Values from experiment

As measured, P2Pb3O8 (C2/c, 52 atoms per cell, 298 K, diffraction) is found to have a unit cell volume of 722.7 Å³.
As measured, Cr2NiO4 (I41/amd, 28 atoms per cell, 200 K, diffraction) is found to have a unit cell volume of 286.3 Å³.
C9H10ClNO3 (Cc, 96 atoms per cell, 293 K, diffraction) was studied experimentally, and its unit cell volume equals 945.4 Å³.
La3Al (Pm-3m, 4 atoms per cell, single crystal, 40 K, single-crystal X-ray diffraction) was studied experimentally, and its unit cell volume equals 128.7 Å³.
As measured, PuS (B1, Fm-3m, Z = 4) is found to have a unit cell volume of 169.1 Å³.
ZnIn2S4 (Fd-3m, Z = 8) was studied experimentally, and its unit cell volume equals 1198 Å³.
TiC (face-centred cubic, Fm-3m, Z = 4) was studied experimentally, and its unit cell volume equals 81.13 Å³.
As measured, Ho2O3 (Ia-3, 80 atoms per cell, X-ray powder diffraction) is found to have a unit cell volume of 1193 Å³.
EuMg4 (P63/mmc, Z = 18, diffraction) was studied experimentally, and its unit cell volume equals 2636 Å³.
As measured, Ti3Bi4O12 (Fmmm, Z = 4, diffraction) is found to have a unit cell volume of 967.9 Å³.
Cu2Se (F-43m, Z = 4, diffraction) was studied experimentally, and its unit cell volume equals 199.2 Å³.
Cr3PtN (Pm-3m, Z = 1, experimental column of Table 9.1) was studied experimentally, and its unit cell volume equals 58.37 Å³.
Nb3NiS6 (P6322, Z = 2, diffraction) was studied experimentally, and its unit cell volume equals 342.5 Å³.
Cu2MnSn (D0_3, Fm-3m, Z = 4) was studied experimentally, and its unit cell volume equals 234.4 Å³.
As measured, CuIr2S4 (cubic spinel, Fd-3m, Z = 8, diffraction) is found to have a unit cell volume of 954.9 Å³.
TlC6O7N3H2 (P21/c, Z = 4, diffraction) was studied experimentally, and its unit cell volume equals 965 Å³.
As measured, SrNi2P2O8 (P-1, Z = 2, diffraction) is found to have a unit cell volume of 299.1 Å³.
As measured, TbOF (rhombohedral, R-3m, 18 atoms per cell, hexagonal axes) is found to have a unit cell volume of 244.8 Å³.
As measured, Pd17Se15 (palladseite, Pm-3m, Z = 2) is found to have a unit cell volume of 1203 Å³.
YbClO (R-3m, hexagonal axes, 18 atoms per cell, powder, X-ray diffraction) was studied experimentally, and its unit cell volume equals 334.5 Å³.
ScMnO3 (hexagonal, P63cm, 30 atoms per cell) was studied experimentally, and its unit cell volume equals 329.1 Å³.
As measured, BaEr2Si3O10 (P21/m, 32 atoms per cell, diffraction) is found to have a unit cell volume of 429.9 Å³.
As measured, C2H4ON3 (P21/c, Z = 8, 295 K, diffraction) is found to have a unit cell volume of 714.6 Å³.
As measured, PbBr2 (Pnma, Z = 4, diffraction) is found to have a unit cell volume of 363.8 Å³.